Crystal, Symmetry, Theory, Result, measured
Y5Sb4S, I4/m, r2SCAN+rVV10, density of states at the Fermi level 0.21 per eV per atom, -
AgRhLa2, P21/m, r²SCAN, density of states at the Fermi level 0.71 per eV per atom, -
NiZnTe, R3m, r2SCAN+rVV10, calculated energy band gap 0.00 eV, -
Tm3Pt, Pnma, r²SCAN, crystal density 11.2 g/cm^3, -
Ba2Pd3CuSn4, P-4m2, r²SCAN, spectral width of the indefinite-permittivity range 0.00 eV; ⟨ε_2^inter⟩ (800–2500 nm) 32, -
PuCaKBr6, P-31c, r2SCAN+U, shortest Pu–Br bond length 2.89 Å; shortest Ca–Br bond length 2.90 Å; shortest K–Br bond length 3.31 Å, -
Sn13Co4Nd3, Pm-3n, r²SCAN, volume 22.0 Å³ per atom, -
SnHfAs2, P-6m2, r²SCAN, CIELAB lightness L* 77; color coordinate a* 0.00; CIELAB yellow-blue coordinate b* -3; chroma C* 3, -
BaLi2Si, Pmmn, HSE06 + SOC, "Seebeck coefficient S (undoped, DOS scattering, 300 K) -15 uV/K; Seebeck coefficient S (undoped, DOS scattering, 600 K) -10 uV/K; Seebeck coefficient S (undoped, DOS scattering, 900 K) -5 uV/K", -
CuNb3O8, P21/c, r²SCAN, heat of formation -2.58 eV/atom, -
stibiocolumbite (NbSbO4), -, r²SCAN, averaged Nb self-IFC 483 N/m; averaged Sb self-IFC 251 N/m; averaged O self-IFC 205 N/m, -
gamma-PbCsI3, Pnma, r2SCAN+rVV10, heat of formation -1.17 eV/atom, formation enthalpy = -538.9 kJ/mol (solution calorimetry in DMSO)